Silver has a first ionization energy of 7.58 eV.

The first ionization energy of cadmium is 8.99 eV.

In the gas phase, indium has a first ionization energy of 5.79 eV as a free atom.

The first ionization energy of tin is 7.34 eV.

Tables give the first ionization energy of antimony as 8.61 eV.

Tellurium's first ionization energy is 9.01 eV.